First-principles data

Crystal & Space group & System & Method & Result & lab value \\
\hline
NaCuCd₂F₈ & Cmmm, no. 65 & - & r²SCAN & net moment 0.0 μB/atom & - \\
B2 CoGa & - & under 15 GPa pressure & CHGNet 0.3.0 (machine-learned potential) & volume 11 Å³/atom & CoGa (Pm-3m) at ambient pressure: volume 11.98 Å³/atom (diffraction) \\